Computed values

According to PET-OMat-S (machine-learned potential), orthorhombic Mg6Sn5Bi intermetallic (space group Immm, no. 71) (remark: without LO-TO splitting) has a highest zone-center phonon of 179 cm⁻¹.

At the r2SCAN level, AgMg(CO3)2 (space group P-1) (remark: without LO-TO splitting) shows a highest zone-center phonon of 1515 cm⁻¹.

At the PET-OMat-S (machine-learned potential) level, hexagonal PtB (platinum monoboride) (space group P6_3/mmc, no. 194) (remark: without LO-TO splitting) shows a highest zone-center phonon of 793 cm⁻¹.

At the HSE06 level, hexagonal close-packed lutetium (+3% biaxial strain parallel to (11-20)) (remark: without LO-TO splitting) shows a highest zone-center phonon of 110 cm⁻¹.

At the rev-vdW-DF2 level, rhombohedral Sr2TeBr2 (space group R-3m, no. 166) ([0001] axis strained uniaxially by +1.5%) (remark: without LO-TO splitting) shows a highest zone-center phonon of 159 cm⁻¹.

According to r2SCAN, orthorhombic niobium nickel germanide NbNiGe (space group Pnma, no. 62) (remark: without LO-TO splitting) has a highest zone-center phonon of 304 cm⁻¹.

At the r2SCAN level, HoBi2O4Br (space group P4/mmm) (remark: without LO-TO splitting) shows a highest zone-center phonon of 550 cm⁻¹.

According to HSE06, rhombohedral Hf2WAl3 intermetallic (space group R-3m, no. 166) (remark: without LO-TO splitting) has a highest zone-center phonon of 488 cm⁻¹.

According to r2SCAN, MoSi2-type Au2Al ([110] axis strained uniaxially by -0.8%) (remark: without LO-TO splitting) has a highest zone-center phonon of 203 cm⁻¹.

At the r2SCAN level, cubic cesium lead fluoride Cs2PbF6 (space group Fm-3m, no. 225) (in the Cs2SnF6 lattice) (remark: without LO-TO splitting) shows a highest zone-center phonon of 506 cm⁻¹.

At the r2SCAN+rVV10 level, trigonal ordered TiSe1.25Te0.75 (space group P3m1, no. 156) (remark: without LO-TO splitting) shows a highest zone-center phonon of 311 cm⁻¹.

According to r2SCAN, tetragonal barium gadolinium zinc oxide Ba5Gd8Zn4O21 (space group I4/m, no. 87) (remark: without LO-TO splitting) has a highest zone-center phonon of 584 cm⁻¹.

At the r2SCAN level, Ba2YAlO5 (space group Imma) (remark: without LO-TO splitting) shows a highest zone-center phonon of 788 cm⁻¹.

At the PBEsol level, cubic MgGaBi intermetallic (space group F-43m, no. 216) (remark: without LO-TO splitting) shows a highest zone-center phonon of 212 cm⁻¹.

At the r2SCAN level, orthorhombic radium copper chloride RaCu2Cl6 (space group Immm, no. 71) (remark: doubtful: it relaxed to a cell whose proportions differ from the given one's by over 8%; without LO-TO splitting) shows a highest zone-center phonon of 365 cm⁻¹.

According to r2SCAN, pre-perovskite PbTiO3 (space group I4/m) (remark: without LO-TO splitting) has a highest zone-center phonon of 838 cm⁻¹. Measurements on PbTiO3 (tetragonal perovskite, P4mm) find a highest zone-centre phonon of 626.8 cm⁻¹ (ceramic, 300 K, unpolarised Raman).